| formula | symmetry | case | method | remark | result | observed |
|---|---|---|---|---|---|---|
| TiLi2S2 | P-3m1, #164 | - | r2SCAN meta-GGA | - | largest atomic moment 1.38 μB; magnetisation 0.00 T | - |
| SnBi | Fm-3m, #225 | uniaxial ε_[110] = +2%, ε⊥ = 0 | DFT (PBE) | - | energy relative to the unstrained cell 2.633 meV/atom; uniaxial stress, positive in tension 1.338 GPa | - |
| Tl4Cu2Fe4O9 | C2 | - | r2SCAN meta-GGA | - | largest atomic moment 3.53 μB; magnetisation 0.00 T; lead of parallel spins over the best other order -386.9 meV per magnetic atom | - |
| Mn2LuS4 | Fd-3m, #227 | - | r2SCAN meta-GGA | - | density 4.56 g/cm³; energy above competing phases 175 meV/atom; cohesive energy 4.53 eV/atom; states at Fermi level 0.42 per eV per atom | - |
| Hf2S | P63/mmc | - | isotropic Eliashberg theory in PBEsol | - | superconducting temperature by isotropic Eliashberg theory 0.0 K | - |
| GaPH3Cl | Cm, #8 | - | r2SCAN+D4 | - | magnetic moment 0.00 μB/atom | - |
| Mn6ZrGe5Si | P-6m2, #187 | double counting: fixed, kelvin: 600 | PBEsol+DMFT at 600 K with a fixed double counting, paramagnetic | - | paramagnet's gap by DMFT 0.0 eV; paramagnet's largest lasting local moment along one axis by DMFT 1.8 μB; largest instantaneous local moment along one axis by DMFT 2.54 μB | - |
| Tl5Pd11 | P4/mmm, #123 | - | r2SCAN meta-GGA | - | formation energy -0.19 eV/atom | - |
| InBN2 | P-4m2, #115 | biaxially strained by -3% in the (001) plane, cell otherwise fixed | r2SCAN meta-GGA | - | energy relative to the unstrained cell 29.29 meV/atom; mean in-plane stress, positive in tension -16.38 GPa | - |
| Ti2La3N5I2 | I4/mmm, #139 | - | r2SCAN meta-GGA | - | calculated band gap 1.45 eV | - |
| BiGaF6 | R-3 | - | r2SCAN meta-GGA | - | formation energy -2.65 eV/atom | - |
| LiO3Br | R3m | - | LAK | - | calculated band gap 4.25 eV | - |
| AcCa2HF6 | Imm2, #44 | - | r2SCAN meta-GGA | - | magnetic moment 0.00 μB/atom | - |
| Be2Ge | Fm-3m | - | LDA (VWN) | - | calculated band gap 0.00 eV | - |
| In4PtLi | I422, #97 | - | DFT (PBE) | - | formation energy -0.30 eV/atom | - |
| ScCuS2 | R-3m, #166 | temperature: 300 | PET-MAD, anharmonic (SCPH), at 300 K, on a structure that the potential relaxed and DFT didn't | - | volume at 300 K by SCPH in a learned potential 21.89 Å³ per atom | ScCuS2 (P3m1): volume 18.40 Å³/atom (diffraction) |
| MoNbTaC2 | R3m, #160 | - | DFT (PBEsol) | - | resistivity at 300 K 23.5 μΩ cm | - |
| Li2CdSe2 | P3m1 | - | r2SCAN meta-GGA | - | formation energy -1.12 eV/atom | - |
| CaF2 | Fm-3m | - | GW (G0W0@PBE) | - | calculated band gap 10.69 eV | band gap 11.8 eV |
| NaCa2Cu6Ge6 | I4/mmm | - | phonons alone in r2SCAN, at 300 K | - | mean free path of electrons at 300 K in r2SCAN 9.4 nm | - |
| Ga2Na | Imma, #74 | - | PBEsol with the coupling to phonons | - | Sommerfeld coefficient γ 5.31 mJ/(mol K²) | - |
| B2 AlCo | - | - | r2SCAN meta-GGA | - | resistivity at 300 K 3.5 μΩ cm | resistivity 14 μΩ cm (295 K) |
| ordered Si0.5Ge0.25Sn0.25 | Pmm2, #25 | biaxially strained by +2.25% in the (001) plane, cell otherwise fixed | GFN1-xTB (tight binding) | - | lowest optical phonon at the zone centre (negative if imaginary) 68.63 cm⁻¹ | - |
| VP | P6_3/mmc, #194 | in the TiP lattice | r2SCAN meta-GGA | - | density of states within about 0.2 eV of the Fermi level 1.119 states/eV per atom | - |
| Nb3LaO6 | Immm, #71 | - | r2SCAN meta-GGA | - | density 6.64 g/cm³; cohesive energy 6.88 eV/atom; states at Fermi level 0.31 per eV per atom | - |
| RhSrGe3 | I4mm, #107 | - | r2SCAN meta-GGA | - | volume 20.1 Å³/atom | - |
| ordered Sc0.5In0.5N | P4/mmm, #123 | biaxial ε∥ = -1%, (001) plane | DFT (PBEsol) | doubtful | static dielectric constant 58.8 | - |
| hexagonal CdS | - | pressure: 4.5 GPa | PET-OMAD-S (machine-learned potential) | - | volume 23.2 Å³/atom | CdS (P63mc) at ambient pressure: volume 25.12 Å³/atom (diffraction) |
| Cr4Ge2O9 | C2/m, #12 | - | r2SCAN+U | - | calculated band gap 2.95 eV | - |
| PbCa2BaH2 | P-3m1, #164 | - | r2SCAN meta-GGA | - | formation energy -0.58 eV/atom | - |
| Cd2P2Se6 | R-3 | - | r2SCAN+rVV10 | - | density 5.08 g/cm³; energy above competing phases -85 meV/atom; cohesive energy 3.00 eV/atom | density 5.2 g/cm³ (rhombohedral, calculated from X-ray cell) |
| ordered Sn0.5Si0.5O2 | I4_1md, #109 | - | DFT (PBE) | doubtful: the cell and its end members may not have kept one structure | energy of mixing from SnO2 and SiO2 in the P42/mnm structure 133.2 meV/atom | - |